Simulation summary

Formula, Space group, measured, Theory, Remark, Result
CrSeCl, Pmmn, -, r2SCAN+rVV10, the magnetic order is undecided, maximum local moment m_max 2.82 μ_B; magnetisation μ_0M 0.54 T; energy of the lowest non-ferromagnetic order relative to the ferromagnetic state 0.2 meV per magnetic atom
MoCl3, P-1, -, r2SCAN+rVV10, -, maximum local moment m_max 1.62 μ_B; magnetisation μ_0M 0.00 T; energy of the lowest non-ferromagnetic order relative to the ferromagnetic state -254.9 meV per magnetic atom
LiCrF5, P21/c, -, r2SCAN+U, the magnetic order is undecided, maximum local moment m_max 1.59 μ_B; magnetisation μ_0M 0.31 T; energy of the lowest non-ferromagnetic order relative to the ferromagnetic state -0.1 meV per magnetic atom
K4MnOF4, P21/m, -, r²SCAN, -, maximum local moment m_max 3.91 μ_B; magnetisation μ_0M 0.00 T; energy of the lowest non-ferromagnetic order relative to the ferromagnetic state -75 meV per magnetic atom
La2AlSi2, "Cmcm, No. 63", -, r²SCAN, the magnetic order is undecided, maximum local moment m_max 0.20 μ_B; magnetisation μ_0M 0.06 T; modulus of the electron spin polarization P(E_F) 13 %; energy of the lowest non-ferromagnetic order relative to the ferromagnetic state 3 meV per magnetic atom
CuO, P42/m, CuO (C2/c): ordered moment 0.65 μB (for Cu), r²SCAN, -, maximum local moment m_max 0.62 μ_B; magnetisation μ_0M 0.29 T; modulus of the electron spin polarization P(E_F) 8 %
Co5Se4I2, "P-3m1, No. 164", -, r2SCAN+rVV10, -, maximum local moment m_max 1.99 μ_B; magnetisation μ_0M 0.00 T; modulus of the electron spin polarization P(E_F) 0.0 %; energy of the lowest non-ferromagnetic order relative to the ferromagnetic state -10 meV per magnetic atom
TlCuFe2Se4, "P4_122, No. 91", -, r2SCAN+rVV10, -, maximum local moment m_max 3.36 μ_B; magnetisation μ_0M 0.00 T; energy of the lowest non-ferromagnetic order relative to the ferromagnetic state -427 meV per magnetic atom
Fe2Se3, Imm2, -, r²SCAN, -, maximum local moment m_max 3.39 μ_B; magnetisation μ_0M 0.00 T; energy of the lowest non-ferromagnetic order relative to the ferromagnetic state -503 meV per magnetic atom
GdMg3, "Pm-3m, No. 221", -, GGA-PBE, -, maximum local moment m_max 7.46 μ_B; magnetisation μ_0M 0.00 T; modulus of the electron spin polarization P(E_F) 0.0 %; energy of the lowest non-ferromagnetic order relative to the ferromagnetic state -104 meV per magnetic atom
manganese diiodide, "Ibam, No. 72", "MnI2 (CdI2 type, P-3m1): ordered moment 4.6 μB (for Mn, helimagnetic phase)", HSE06+D3, -, maximum local moment m_max 4.46 μ_B; magnetisation μ_0M 0.00 T; energy of the lowest non-ferromagnetic order relative to the ferromagnetic state -90 meV per magnetic atom
Nb3MnP4, P-3m1, -, r²SCAN, -, maximum local moment m_max 3.30 μ_B; magnetisation μ_0M 0.00 T; modulus of the electron spin polarization P(E_F) 0.0 %; energy of the lowest non-ferromagnetic order relative to the ferromagnetic state -5 meV per magnetic atom
RbYCo2O5, "P4/mmm, No. 123", -, r2SCAN+U+rVV10, -, maximum local moment m_max 2.78 μ_B; magnetisation μ_0M 0.00 T; energy of the lowest non-ferromagnetic order relative to the ferromagnetic state -160.7 meV per magnetic atom
TlGd4O4Br, "P4_2/mmc, No. 131", -, r²SCAN, -, maximum local moment m_max 6.87 μ_B; magnetisation μ_0M 0.07 T; modulus of the electron spin polarization P(E_F) 49 %; energy of the lowest non-ferromagnetic order relative to the ferromagnetic state -9 meV per magnetic atom
Ni2FeO3F, C2/m, -, r2SCAN+U+rVV10, -, maximum local moment m_max 3.95 μ_B; magnetisation μ_0M 0.81 T; energy of the lowest non-ferromagnetic order relative to the ferromagnetic state -73 meV per magnetic atom
Zr2TiTe2, "I4/mmm, No. 139", -, r2SCAN+D4, -, maximum local moment m_max 1.31 μ_B; magnetisation μ_0M 0.00 T; modulus of the electron spin polarization P(E_F) 0.0 %; energy of the lowest non-ferromagnetic order relative to the ferromagnetic state -154 meV per magnetic atom
ThFeNi2Pt2, "Pmma, No. 51", -, r²SCAN, -, maximum local moment m_max 2.99 μ_B; magnetisation μ_0M 0.45 T; modulus of the electron spin polarization P(E_F) 51 %; energy of the lowest non-ferromagnetic order relative to the ferromagnetic state 63 meV per magnetic atom
MnFeInO4, R3m, -, r2SCAN+U, -, maximum local moment m_max 4.02 μ_B; magnetisation μ_0M 0.00 T; energy of the lowest non-ferromagnetic order relative to the ferromagnetic state -158 meV per magnetic atom
layered Li2MnO3, -, "ordered moment 2.29 μB (for Mn, roughly, at 10 K, by neutron diffraction, on a single crystal)", GGA-PBE, -, maximum local moment m_max 2.38 μ_B; magnetisation μ_0M 0.00 T; energy of the lowest non-ferromagnetic order relative to the ferromagnetic state -18 meV per magnetic atom
Ra2BiCoO6, "I4/mmm, No. 139", -, r2SCAN+U, -, maximum local moment m_max 2.82 μ_B; magnetisation μ_0M 0.00 T; energy of the lowest non-ferromagnetic order relative to the ferromagnetic state -106 meV per magnetic atom
Rb2LiFeF6, P4/mmm, -, r2SCAN+U, -, maximum local moment m_max 4.04 μ_B; magnetisation μ_0M 0.00 T; energy of the lowest non-ferromagnetic order relative to the ferromagnetic state -46 meV per magnetic atom
CoHfCl6, "P-31c, No. 163", -, r2SCAN+U+rVV10, -, maximum local moment m_max 2.67 μ_B; magnetisation μ_0M 0.00 T; energy of the lowest non-ferromagnetic order relative to the ferromagnetic state -1 meV per magnetic atom
LiMnGeF7, "Pnn2, No. 34", -, r2SCAN+rVV10, -, maximum local moment m_max 4.07 μ_B; magnetisation μ_0M 0.00 T; energy of the lowest non-ferromagnetic order relative to the ferromagnetic state -26.7 meV per magnetic atom
KEuAlNbO6, P1, -, r²SCAN, the magnetic order is undecided, maximum local moment m_max 6.11 μ_B; magnetisation μ_0M 0.61 T; modulus of the electron spin polarization P(E_F) 99 %; energy of the lowest non-ferromagnetic order relative to the ferromagnetic state 3 meV per magnetic atom